## TaCoNiGa intermetallic [F-43m]
PBEsol results
density of states within about 0.4 eV of the Fermi level: 0.879 states/eV per atom

## Ni7PtSn8 intermetallic [P-3m1], -0.75% uniaxial strain along [1-100]
HSE06 results
density of states within about 0.4 eV of the Fermi level: 0.344 states/eV per atom
energy relative to the unstrained cell: 0.307 meV/atom
uniaxial stress, positive in tension: -0.793 GPa

## UAu2 intermetallic [Cmmm]
WC results
density of states within about 0.4 eV of the Fermi level: 1.543 states/eV per atom
largest spin moment on one atom: 2.181 μB
observed: UAu2 (P6/mmm): ordered moment 1 μB (for U, 2 K, magnetometry and neutron diffraction)

## CuAgMnSbS4 [I-4]
r2SCAN+rVV10 results
density of states within about 0.4 eV of the Fermi level: 0.262 states/eV per atom
spin polarisation near the Fermi level: 29.64 %
largest spin moment on one atom: 4.180 μB

## Li2Ni4AsP3 [Amm2]
r2SCAN results
density of states within about 0.4 eV of the Fermi level: 0.510 states/eV per atom
shear modulus (Hill average): 37.59 GPa
Young's modulus (Hill average): 102.1 GPa
highest zone-centre vibration of the computed cell: 457.7 cm⁻¹
energy of mixing from LiNi2P2 and LiNi2As2 in the I4/mmm structure: 8.775 meV/atom
Poisson's ratio (Hill average): 0.358

## hafnium niobium carbide (Hf2Nb2C3) [P-1], Nb_i⁰, 35-atom cell
HSE06 results
density of states within about 0.4 eV of the Fermi level: 0.281 states/eV per atom

## Mg4Ni3Cu intermetallic [C2/m]
PBEsol results
density of states within about 0.4 eV of the Fermi level: 0.501 states/eV per atom

## AsP [P21/m], Si_As, 1 in 16
HSE06+D3(BJ) results
density of states within about 0.4 eV of the Fermi level: 0.075 states/eV per atom

## manganese aluminum germanide (Mn6Al5Ge) [Cmmm]
SOGGA results
density of states within about 0.4 eV of the Fermi level: 0.920 states/eV per atom
spin polarisation near the Fermi level: -72.54 %
largest spin moment on one atom: 1.943 μB

## FeIr3 [Pm-3m], -0.8% uniaxial strain along [001]
LDA results
density of states within about 0.4 eV of the Fermi level: 1.114 states/eV per atom
largest spin moment on one atom: 2.115 μB

## La2Pd4Pt2Ga intermetallic [C2/m]
r2SCAN results
density of states within about 0.4 eV of the Fermi level: 0.345 states/eV per atom
energy of mixing from La2Pt6Ga and La2Pd6Ga in the C2/m structure: -15.37 meV/atom

## rock-salt zirconium nitride [Fm-3m], Rh_Zr, 1 in 16
BEEF-vdW results
density of states within about 0.4 eV of the Fermi level: 0.322 states/eV per atom

## platinum gallium silicide (Pt6Ga8Si) [R-3]
PBEsol results
density of states within about 0.4 eV of the Fermi level: 0.210 states/eV per atom

## ordered Hf0.5Ti1.5Al [P-3m1], Nb_Hf, 1 in 6
HSE06 results
density of states within about 0.4 eV of the Fermi level: 0.690 states/eV per atom

## Ti2SiAs3 [P-4m2], As_Si⁰, 48-atom cell
OFR2 results
density of states within about 0.4 eV of the Fermi level: 0.340 states/eV per atom

## Ti3Ta intermetallic [Pmmn]
r2SCAN results
density of states within about 0.4 eV of the Fermi level: 1.226 states/eV per atom